Simulation summary

Q: What does r2SCAN+SOC give for CB electrons in SnMgF$_4$ (space group P$\bar{1}$)?
A: The Seebeck coefficient S at T = 600 K and doping concentration 1e+18 cm⁻³ is -751 μV/K, the Seebeck coefficient S at T = 600 K and doping concentration 1e+19 cm⁻³ is -552 μV/K, the Seebeck coefficient S at T = 600 K and doping concentration 1e+20 cm⁻³ is -355 μV/K and the Seebeck coefficient S at T = 600 K and doping concentration 1e+21 cm⁻³ is -165 μV/K.

Q: What does r2SCAN+U and HSE06 give for orthorhombic yttrium manganate (space group Pnma)?
A: The static relative permittivity is 17.3.
Experimentally, YMnO3 (Pnma) has a static permittivity of 20 (film, 150 nm, along b, capacitance at 100 kHz).

Q: What does SCAN give for Ga (elemental gallium) (space group R$\bar{3}$m) ((0001) biaxial strain, ε = -2.25%)?
A: The N(E) within ~0.4 eV of E$_F$ is 0.228 states/eV per atom.

Q: What does r2SCAN+rVV10 give for Li3LaTe3 (space group R-3) (at 300 K)?
A: The lattice thermal conductivity κ$_L$ is 2.7 W/mK, the k$_L$ (no isotope scattering) is 2.8 W/mK, the lattice contribution to the thermal conductivity with 100 nm grains is 1.6 W/mK, the thermal diffusivity due to phonons is 2.1 mm²/s, the C$_V$ per unit volume is 1.31 MJ/(m³ K) and the anharmonic phonon line width in % of frequency (heat-capacity-weighted average) is 1.9.

Q: What does HSE06 hybrid DFT give for LiLuPtPb (space group F-43m)?
A: The computed lowest direct bandgap is 0.42 eV, the computed SOC-corrected band gap is 0.34 eV and the computed direct band gap with SOC is 0.34 eV.

Task: estimate the HSE06 hybrid DFT result for the (010) Cu$_5$Na$_2$Si$_4$O$_{14}$ surface (space group P$\bar{1}$) (Cu-terminated, with CuO beneath, from the bulk band edges).
Answer: VBM depth below vacuum 7.07 eV

Q: What does r2SCAN meta-GGA give for K7LiSi8 (space group Pa-3)?
A: The electron DOS effective mass is 5.0 m₀, the conduction band effective density of states N$_c$ at room temperature is 2.8e+20 per cm³, the energy offset of the second conduction band from the first is 0.00 eV, the m$_h$* is 6.4 m₀, the valence-band density-of-states effective mass is 9.3 m₀ and the effective density of states at the valence band edge at room temperature is 7.1e+20 per cm³.

Task: estimate the r2SCAN and r2SCAN+rVV10 result for InTeO$_3$Br (space group P2$_1$/c).
Answer: clamped-ion dielectric permittivity ε(∞) 4.37, ionic permittivity 8.93, refr. index 2.09, birefringence Δn 0.227, sub-bandgap reflectance 0.124 and electronic part of the polarisability (α$_{el}$) 13.1 Å³ per formula unit

Task: estimate the r2SCAN meta-GGA result for the random-alloy phase of Cu$_2$CdSn$_{0.333}$Ge$_{0.667}$Se$_4$ (space group I$\bar{4}$2m).
Answer: mean first-shell distance R for Sn–Se pairs 2.57 angstrom and mean first-shell distance R for Ge–Se pairs 2.41 angstrom

Q: What does r2SCAN with HSE06 band edges give for interstitial H in ScBiSr$_2$O$_6$ (space group P2$_1$/c) (defect formation energy minimized over growth conditions) (remark: further charges may be stable)?
A: The energy of defect formation with the Fermi level at the gap centre is 0.42 eV.

Q: What does r2SCAN+rVV10 give for B$_2$TeO$_5$ (space group C2/c)?
A: The elastic tensor component C$_{46}$ is 4.4 GPa.

Task: estimate the r2SCAN meta-GGA result for In6TeO12 (space group R-3).
Answer: EFG V$_{zz}$ (In) -14.8 ×10²¹ V/m², (V$_{xx}$ − V$_{yy}$)/V$_{zz}$ at the In site 0.34, In quadrupolar coupling constant C$_Q$ (absolute value) 276 MHz, highest pure quadrupole resonance frequency of indium 45.5 MHz, EFG V$_{zz}$ (Te) 1.06 ×10²¹ V/m² and (V$_{xx}$ − V$_{yy}$)/V$_{zz}$ at the Te site 0.00

Q: What does r2SCAN meta-GGA give for Cu$_2$CaO$_3$ (space group Pmmn)?
A: The per-axis rms displacement of Ca atoms from equilibrium at 298 K is 0.098 angstrom, the per-axis rms displacement of Cu atoms from equilibrium at 298 K is 0.092 angstrom and the per-axis rms displacement of O atoms from equilibrium at 298 K is 0.102 angstrom.

Q: What does r2SCAN+rVV10 give for PaCsTe$_2$ (space group R$\bar{3}$m)?
A: The largest spin magnetic moment in an atom-centered sphere is 1.49 μ_B.

Q: What does DFT (PBEsol) give for Ga$_5$CoZr (space group P4/mmm)?
A: The enthalpy of formation is -0.47 eV/atom.

Task: estimate the r2SCAN meta-GGA result for FeMo$_2$ (space group I4/mcm).
Answer: average spin moment m$_s$ per Fe site including the moments it induces 0.85 μ_B

Task: estimate the DFT (PBEsol) result for Al$_2$FeMn (space group I4/mmm).
Answer: crystal density 5.69 g/cm3, energy relative to competing phases 68 meV per atom and electronic DOS g(E$_F$) 0.91 per eV per atom

Q: What does r2SCAN meta-GGA give for La$_2$SiO$_5$ (lanthanum monosilicate) (space group C2/c) (for T = 300 K)?
A: The median mean free path Λ of thermal energy carriers is 19 nm, the median group velocity v$_g$ of the heat carriers is 2.3 km s⁻¹ and the τ$_{median}$ of heat-conducting phonons is 6.9 ps.

Q: What does r2SCAN meta-GGA give for ordered Sn$_{1.25}$Si$_{0.75}$Pb (space group P3m1)?
A: The crystal density is 6.304 g/cm3, the avg. NN distance r$_{NN}$ is 2.718 angstrom, the length of lattice vector a is 4.510 angstrom, the lattice constant c is 22.53 angstrom and the average nearest-neighbor distance at the 4-coordinate Pb site is 2.824 angstrom.

Q: What does r2SCAN with HSE06 band edges give for a Ga antisite on the Ag site in GaAg$_2$BO$_4$ (space group I$\bar{4}$) (2a site (0, 0, 0), in equilibrium with the host's decomposition products) (remark: further charges may be stable)?
A: The energy of defect formation with the Fermi level at the gap centre is 2.58 eV.

Task: estimate the SevenNet-l3i5 (machine-learned potential) result for Ni$_3$C (trinickel carbide) (space group P6$_3$22).
Answer: enthalpy of formation 0.02 eV/atom
When Ni3C (R-3c) is measured, the formation enthalpy is 9.2 kcal/mol, or 0.0997 eV/atom (298 K).

Task: estimate the HSE06 hybrid DFT result for Sn$_2$Zn$_4$Cd$_3$Mg$_3$ (space group I4/mmm).
Answer: enthalpy of formation 0.00 eV/atom

Task: estimate the r2SCAN meta-GGA result for andalusite-type Al$_2$GeO$_5$ (remark: has imaginary modes; without LO-TO splitting).
Answer: top zone-centre optical mode 1005 cm^-1

Task: estimate the PET-MAD-S 1.6 (machine-learned potential) result for La$_3$CdO (space group Pm$\bar{3}$m) (+1% uniaxial strain parallel to [110]).
Answer: atomic volume 25.7 A^3/atom